Calculated properties

Crystal, Symmetry, Method, Remark, Result, observed
CoTiWO6, P-31c, r²SCAN+U, -, Co-site V_zz 8.17 ×10²¹ V/m²; η_Q(Co) 0.00; magnitude of e²qQ/h at the Co site 83.0 MHz; position of the highest-frequency peak in the cobalt NQR spectrum 17.8 MHz; Ti-site V_zz 1.31 ×10²¹ V/m²; η_Q(Ti) 0.00, -
Zr4N5, C2/m, r²SCAN, -, second-order elastic constant C46 -7.8 GPa, -
Y2ZrFe9, R-3m, r²SCAN, -, magnetisation μ_0M 1.20 T; spin polarization at E_F -50 %, -
TiCo2PtAl2, Amm2, DFT-LDA, -, total magnetic moment per atom 0.10 μ_B/atom, -
Cs2K2Ge4Ta2O15, C2, r²SCAN, -, total magnetic moment per atom 0.00 μ_B/atom, -
Pt6Cu3NiAl6, I4mm, SOGGA11, doubtful: it includes the strain energy of another functional's geometry, E_form -0.52 eV per atom, -
TiVSnC, P-3m1, r²SCAN, -, calculated band gap E_g 0.00 eV, -
L12 LaPd3, Pm-3m, HSE, -, atomic volume 18.5 Å^3/atom, volume 18.85 Å³/atom (diffraction)
SrLaAu2, P4/mmm, r²SCAN, -, ρλ along the worst axis 11.0 ×10⁻¹⁶ Ω m², -
Cs3TlNp2O9, P-3m1, r²SCAN shifted to the HSE06 gap + spin-orbit coupling, -, real part of the refractive index at 589 nm with the electric field perpendicular to c 2.41; refractive index n_c at 589 nm 2.49, -
ortho-II Ba4Y2Cu6O13, -, r²SCAN, -, d(log moment)/d(log volume) 2.39; inverse volume compressibility 101 GPa, -
Fr2KSbI6, Fm-3m, r²SCAN+rVV10, -, DOS-weighted average of E − E_VBM over occupied I 5p states -1.24 eV, -